Calculated properties

Calculations on K4ThMo4O16 (I4_1/a) with DFT-r2SCAN yield a mean electron mass of 2.80 m_e.

Calculations on DyNbO4 (I41/a) with r2SCAN+rVV10 yield a volume of 12.2 Å³/atom.

Calculations on PbSe (P63/mmc) with r2SCAN + spin-orbit coupling yield a valence spin splitting of 0.00 meV, a valence spin splitting coefficient α of 0.00 eV Å, a conduction spin splitting of 0.00 meV and a conduction spin splitting coefficient α of 0.00 eV Å.

With r2SCAN + spin-orbit coupling, we obtain for holes in AlTa3(PO4)6 (R3) (remark: The holes are so heavy that they may hop rather than move in bands, which the calculation assumes) a Seebeck coefficient at 600 K (doping 1e+18 per cm³) of 790 μV/K, a Seebeck coefficient at 600 K (doping 1e+19 per cm³) of 591 μV/K, a Seebeck coefficient at 600 K (doping 1e+20 per cm³) of 393 μV/K and a Seebeck coefficient at 600 K (doping 1e+21 per cm³) of 197 μV/K.

With DFT-PBEsol, we obtain for Ca6Mg23 (111) (Fm-3m) a surface energy of 0.73 J/m2.

Calculations on a (310) slab of silicon dioxide (SiO2) (Pn-3m) with DFT-r2SCAN yield a surface ionization energy of 8.34 eV. Experiment gives SiO2 (amorphous) a surface ionisation energy of 9.4 eV.

With r2SCAN+rVV10, from the Fermi surface, we obtain for MgZr5N6 (C2/m) a mean plasma frequency of 5.59 eV.

Calculations on CrTeSe4 (P2/m) with r2SCAN+rVV10 yield a mean Bader basin volume (Cr) of 10.6 Å³, a mean Bader basin volume (Te) of 21.0 Å³ and a mean Bader basin volume (Se) of 28.0 Å³.

Calculations on N on O's site in calcite-type InBO3 (R-3c) with r2SCAN with HSE06 band edges yield a zero phonon line (hole capture at charge -1) of 2.85 eV, a relaxation energy (hole capture at charge -1) of 1.01 eV, a mean phonon energy (hole capture at charge -1) of 89 meV, a lower bound on the Huang Rhys factor (hole capture at charge -1) of 11.4 and an emission peak if radiative (hole capture at charge -1) of 1.84 eV.

Calculations on hydrogen in an interstitial position (H_i) in hafnium titanate (HfTiO4) (P-1) with DFT-HSE06 (remark: further charges may be stable) yield an emission width at 300 K (hole capture at charge 0) of 0.69 eV.

Calculations on Ta21Se4S3 (C2/m) with DFT-r2SCAN yield a net moment of 0.00 μB/atom.

Calculations on YSn3 (Amm2) with DFT-r2SCAN yield an energy of formation of -0.36 eV/atom. Experiment gives YSn3 (Pm-3m) a formation enthalpy of -209.2 kJ/mol (calorimetry).